compound & space group & method & result & observed \\
\hline
La$_2$Pt$_4$AuSi$_3$ & P$\bar{4}$m2, #115 & DFT-r2SCAN & resistivity times mean free path along worst axis 43.1 ×10⁻¹⁶ Ω m² & - \\
HfTiZn & P4/nmm, #129 & DFT-PBEsol & lowest optical phonon at the zone centre (negative if imaginary) 93.77 cm⁻¹ & - \\
Hf$_3$NiPt$_2$ & C2/c, #15 & DFT-r2SCAN & volume 17.8 Å³/atom & - \\
PdPtCdSn & Cmcm, #63 & DFT-PBEsol & shear modulus 39 GPa; Young's modulus 108 GPa & - \\
CaNiAl$_3$ & Pnma, #62 & DFT-r2SCAN & interband ε2 (3 eV) 16; interband ε2 (5 eV) 7.1 & - \\
AcRe2O8Br & C2/m & DFT-r2SCAN & formation energy -2.18 eV/atom & - \\
Lu2O3 & Ia-3 & DFT-r2SCAN & isotropic shear modulus 74.8 GPa; isotropic Young's modulus 195 GPa; isotropic Poisson's ratio 0.301; elastic constant C11 248 GPa; elastic constant C12 121 GPa; elastic constant C13 121 GPa & shear modulus = 69.31 GPa (Mn2O3 type, polycrystal, 293 K, 96% dense, resonance), Young's modulus = 204 GPa (powder, sonic resonance), Poisson's ratio = 0.287 (293 K) \\
LaPd$_2$Cu & R$\bar{3}$m, #166 & DFT-r2SCAN & states at the Fermi level 0.44 per eV per atom & - \\